Calculated properties

HSE06 hybrid DFT gives Sc2Ti2O7 [C2/m] (at the lattice parameters of Sc2Si2O7) a calculated energy gap of 5.43 eV.
r2SCAN meta-GGA gives MgAlCrS4 [Imma] a calculated energy gap of 1.44 eV.
r2SCAN meta-GGA predicts that Y2TaO5 [Cm] has a calculated energy gap of 0.85 eV.
M06-2X gives Sr4SiGeO8 [Cmmm] a calculated energy gap of 8.59 eV.
r2SCAN meta-GGA predicts that Li2TiN2 [P-3m1] has a calculated energy gap of 1.18 eV.
r2SCAN0 gives CsHTe [P21/m] a calculated energy gap of 4.27 eV.
HSE06 hybrid DFT gives Cs2SrYbSb2 [P-4m2] a calculated energy gap of 1.90 eV.
HSE06 hybrid DFT predicts that YbHgO2 [R-3m] has a calculated energy gap of 0.00 eV.
HSE06 hybrid DFT gives rock-salt TaC [Fm-3m] (-1.2% biaxial strain in the (111) plane) a calculated energy gap of 0.00 eV.
HSE06 hybrid DFT gives Cu2ZnGeS4 [Fmm2] a calculated energy gap of 1.79 eV. In the lab, Cu2ZnGeS4 (wurtz-stannite, Pmn21) shows a band gap of 2.25 eV (direct).
PBEsol+D3(BJ)+U gives Au4Sn2Se3STe2 [P1] a calculated energy gap of 0.37 eV.
HSE06+D3 gives RbGaTe2 [I-42d] a calculated energy gap of 2.11 eV.
DD-PBE0 gives CsBr [P63/mmc] a calculated energy gap of 7.34 eV. In the lab, CsBr (Pm-3m) shows a band gap of 7.3 eV.
HSE06 hybrid DFT predicts that Ra2SrRhO6 [Fm-3m] has a calculated energy gap of 1.31 eV.
HSE06 hybrid DFT gives the TiNbCN(110) surface [I4_1md] (film 9.2 angstroms in thickness) a calculated energy gap of 0.00 eV.
SG4 gives Hf2Mo3VC6 [P3m1] a calculated energy gap of 0.00 eV.
r2SCAN meta-GGA gives NpFe4Al8 [I4/mmm] a calculated energy gap of 0.00 eV. When NpFe4Al8 (I4/mmm) is measured, the band gap is 0 eV (a metal, no gap).
r2SCAN meta-GGA gives VNiSi [Pnma] a calculated energy gap of 0.00 eV.
DFT-LDA gives MgCdRh8Zn4Si2 [I4/mmm] a calculated energy gap of 0.00 eV.
HSE06 hybrid DFT predicts that Ba2AlSe4 [P21/c] has a calculated energy gap of 1.93 eV.
HISS gives TaV4Mo [Cmmm] a calculated energy gap of 0.00 eV.
optPBE-vdW gives La3Pt2Ge2 [Immm] a calculated energy gap of 0.00 eV.
HSE06 hybrid DFT predicts that K6Bi2SC4O16 [Fd-3] has a calculated energy gap of 0.00 eV.
HSE06 hybrid DFT gives Li5CrBr2Cl6 [Cmmm] a calculated energy gap of 3.57 eV.
HSE06 hybrid DFT predicts that NF3 [R3c] has a calculated energy gap of 8.88 eV.
PBEsol+DMFT predicts that HfTa2Mn3 [P4/mmm] has a calculated energy gap of 0.00 eV.
r2SCAN+rVV10 gives Nd2BiTe4 [Imma] (remark: 4f levels left out) a calculated energy gap of 0.00 eV.
DFT (PBEsol) gives Ta4V2Ge5 [Ibam] a calculated energy gap of 0.00 eV.
HSE06 hybrid DFT gives Cs2TcOBr5 [I4mm] a calculated energy gap of 2.12 eV.
r2SCANh predicts that β-CoB4O7 (in the ferromagnetic phase) has a calculated energy gap of 3.86 eV.
r2SCAN+U gives MgCo5(P2O7)4 [P-1] a calculated energy gap of 0.49 eV.
r2SCAN meta-GGA gives LaTaO4 [I4_1/a] a calculated energy gap of 5.21 eV.